[r²SCAN+rVV10] Pu2URb3S6 (space group C2/m): mean Bader charge on rubidium atoms = 0.79 e, mean Bader charge on uranium atoms = 2.00 e, mean Bader charge on plutonium atoms = 1.78 e, mean Bader charge on sulfur atoms = -1.32 e
[DFT (r2SCAN)] SnCs2S3 (space group Cmcm): net magnetic moment μ = 0.00 μB per atom
[DFT (r2SCAN)] GaPt2Ti2Sb (space group I-42d), T = 300 K: frequency ω at which the normalized cumulative κL of 100 nm grains reaches 50% = 69 cm⁻¹, frequency ω at which the normalized cumulative κL of 100 nm grains reaches 90% = 130 cm⁻¹
[DFT (r2SCAN)] Ni9La2Ge (space group Cmmm): net magnetic moment μ = 0.13 μB per atom
[r²SCAN+U] NaNi(SO4)F·2H2O (space group P21/m): 11 component of the elastic stiffness tensor in Voigt notation = 83.6 GPa, 12 component of the elastic stiffness tensor in Voigt notation = 36.4 GPa, 13 component of the elastic stiffness tensor in Voigt notation = 31.3 GPa, 22 component of the elastic stiffness tensor in Voigt notation = 106 GPa, 23 component of the elastic stiffness tensor in Voigt notation = 33.5 GPa, 33 component of the elastic stiffness tensor in Voigt notation = 84.7 GPa
[DFT (r2SCAN)] Rh6CaSiP3 (space group P-6m2): bulk elastic modulus = 212 GPa
[hybrid DFT (HSE06)] (001) HfIn2Cl2Br4 surface (space group C2/m), t_film = 17.9 Å: calculated VBM–CBM gap = 3.74 eV
[hybrid DFT (HSE06)] 3R-AgNiO2 (space group R-3m): maximum magnitude of the atomic-sphere moment μ(Ni) = 1.25 μ_B, maximum magnitude of the atomic-sphere moment μ(O) = 0.12 μ_B; vs experiment: AgNiO2 (2H delafossite, charge-ordered tripled cell, P6322): ordered moment = 1.552 μB (for Ni, 4 K, neutron powder diffraction)
[DFT (r2SCAN)] ZnAu3Pd2 (space group P-1): D(EF) = 0.33 per eV per atom
[hybrid DFT (HSE06)] Ti2Se2S (space group R-3m): calculated VBM–CBM gap = 0.00 eV
[DFT (r2SCAN)] chalcopyrite magnesium germanium phosphide, T = 300 K: force from third-order IFCs as % of that from second-order IFCs at classical thermal displacements = 17, percentage share of four-phonon interactions in the scattering of heat-conducting phonons = 7, tunnelling contribution as a percentage of thermal conductivity = 1
[GLLB-SC] ScSI (space group Pmmn), using the r2SCAN-rVV10 relaxed structure: calculated direct gap Eg^dir = 3.14 eV
[hybrid DFT (HSE06)] delafossite YCuO2 (space group R-3m), interstitial H: charge-state transition level (1+/0) referenced to the VBM = 1.79 eV, charge-state transition level (1+/0) under the CBM = 2.12 eV, charge-state transition level (0/1-) referenced to the VBM = 2.08 eV, charge-state transition level (0/1-) under the CBM = 1.83 eV
[DFT (r2SCAN)] Ca2RhPt3Al4 (space group P-4m2): electric field gradient Vzz at Ca = 0.82 ×10²¹ V/m², asymmetry parameter η of the Ca EFG tensor = 0.08, Ca NQCC (absolute value) = 0.805 MHz, highest nuclear quadrupole resonance frequency of calcium = 0.172 MHz, electric field gradient Vzz at Rh = 5.86 ×10²¹ V/m², asymmetry parameter η of the Rh EFG tensor = 0.00
[DFT (r2SCAN)] Cu2YNdO4 (space group P-3m1): electric field gradient Vzz at Y = 13.6 ×10²¹ V/m², asymmetry parameter η of the Y EFG tensor = 0.00, electric field gradient Vzz at Cu = -9.17 ×10²¹ V/m², asymmetry parameter η of the Cu EFG tensor = 0.00, Cu NQCC (absolute value) = 48.8 MHz, highest nuclear quadrupole resonance frequency of copper = 24.4 MHz
[PBEsol+SOC] Co2Ni (space group Fd-3m): net magnetic moment μ = 1.35 μB per atom
[r²SCAN+rVV10] Ba2HgO2Br2 (space group C2/m): energy above the hull (EAH) = 0.0 meV/atom, cohesive energy Ec = 4.20 eV/atom, theoretical density = 6.10 g/cm^3, formation enthalpy with spin-orbit coupling = -2.225 eV/atom
[r²SCAN+U shifted to the HSE06 gap] BaMnF6 (space group Fm-3m): E_onset (direct absorption, α = 10/μm) = 6.62 eV, direct contribution to the absorption coefficient at 589 nm = 0.00 per μm, maximum theoretical PV efficiency for a 0.5-micrometer-thick absorber (direct absorption only) = 0.0 %
[r²SCAN with HSE06's shift] amorphous Sb21Ga14Te65 (remark: a learned potential made the glass): refractive index at 1550 nm = 4.292
[MACE-MPA-0 (machine-learned potential)] Sr2Ge4Te5S (space group C2/m): E_f = -0.60 eV/atom
[hybrid DFT (HSE06)] CuTmGe (space group P6_3/mmc): undoped thermopower at 300 K with ∇T along a = -13 uV/K, undoped thermopower at 600 K with ∇T along a = -25 uV/K, undoped thermopower at 900 K with ∇T along a = -32 uV/K, Seebeck coefficient Sc of the undoped material at 300 K = 3 uV/K, Seebeck coefficient Sc of the undoped material at 600 K = 2 uV/K, Seebeck coefficient Sc of the undoped material at 900 K = -8 uV/K
[r²SCAN+SOC] HoLiO2 (space group P2_1/c), mobile electrons: S at carrier concentration 1e+18 cm⁻³ and T = 300 K = -396 uV/K, S at carrier concentration 1e+19 cm⁻³ and T = 300 K = -206 uV/K, S at carrier concentration 1e+20 cm⁻³ and T = 300 K = -65 uV/K
[DFT (r2SCAN)] CuPd6Co (space group Fm-3m): E_f = -0.02 eV/atom
[r²SCAN+rVV10] SnPbTe2 (space group P4/mmm): 11 component of the elastic stiffness tensor in Voigt notation = 83.3 GPa, 12 component of the elastic stiffness tensor in Voigt notation = 49.8 GPa, 13 component of the elastic stiffness tensor in Voigt notation = 3.5 GPa, 33 component of the elastic stiffness tensor in Voigt notation = 130 GPa, 44 component of the elastic stiffness tensor in Voigt notation = 16.6 GPa, 66 component of the elastic stiffness tensor in Voigt notation = 63.1 GPa
[SCAN0] LaO2 (space group C2/m): calculated VBM–CBM gap = 6.43 eV
[DFT (r2SCAN)] TiZnAs2O6 (space group Pm): energy separation between the two highest valence bands = 0.32 eV
[r²SCAN+rVV10] RhLiCs2Br6 (space group P-3m1): electric field gradient Vzz at Cs = 4.53 ×10²¹ V/m², asymmetry parameter η of the Cs EFG tensor = 0.00, Cs NQCC (absolute value) = 0.375 MHz, highest nuclear quadrupole resonance frequency of cesium = 0.080 MHz, electric field gradient Vzz at Li = 0.022 ×10²¹ V/m², asymmetry parameter η of the Li EFG tensor = 0.00
[DFT (r2SCAN)] Al2AgPtTi2 (space group P-6m2): 11 component of the elastic stiffness tensor in Voigt notation = 275 GPa, 12 component of the elastic stiffness tensor in Voigt notation = 113 GPa, 13 component of the elastic stiffness tensor in Voigt notation = 81.9 GPa, 33 component of the elastic stiffness tensor in Voigt notation = 208 GPa, 44 component of the elastic stiffness tensor in Voigt notation = 45.7 GPa
[DFT (r2SCAN)] C10H6F4I2N2S (space group P-1): non-SOC r2SCAN band gap = 2.44 eV
[r²SCAN+rVV10] Rb2Si2S5 (space group C2/c): 11 component of the elastic stiffness tensor in Voigt notation = 32.1 GPa, 12 component of the elastic stiffness tensor in Voigt notation = 12.6 GPa, 13 component of the elastic stiffness tensor in Voigt notation = 13.2 GPa, 22 component of the elastic stiffness tensor in Voigt notation = 30.5 GPa, 23 component of the elastic stiffness tensor in Voigt notation = 12.3 GPa, 33 component of the elastic stiffness tensor in Voigt notation = 30.4 GPa
[DFT (r2SCAN)] NaBi2RhO6 (space group R3): energy above the hull (EAH) = 29 meV/atom, cohesive energy Ec = 4.03 eV/atom, theoretical density = 7.81 g/cm^3, formation enthalpy with spin-orbit coupling = -1.127 eV/atom
[r²SCAN+rVV10] C10H7ClN2 (space group P2_1/c): electric field gradient Vzz at Cl = 34.0 ×10²¹ V/m², asymmetry parameter η of the Cl EFG tensor = 0.11, Cl NQCC (absolute value) = 67.2 MHz, highest nuclear quadrupole resonance frequency of chlorine = 33.7 MHz